Within GGA-PBEsol, the Sn-Cu compound SnCu2 in I4/mmm is found to have an E_f of 0.06 eV per atom.
barium magnesium selenide (BaMgSe2) in Cmc2_1 was studied in r²SCAN+rVV10, where its hydrostatic piezoelectric charge coefficient equals 10.9 pC/N, its minimum principal piezoelectric strain coefficient for a field along the polar axis equals -48.3 pC/N, its largest shear component of the piezoelectric tensor d_ij equals 98.8 pC/N and its largest squared coupling factor of the thickness-shear mode equals 39.0 %.
Within PBE with saddles, TiN (6 nm) with Zr + F at the Σ5(210) GBs is found to have a GB energy of 0.064 J m⁻².
sodium copper telluride (NaCuTe) in P6_3/mmc was studied in r²SCAN+rVV10, where its atomic volume equals 23.3 Å³/atom. Measurements on NaCuTe (P4/nmm) find a volume of 22.73 Å³/atom (diffraction).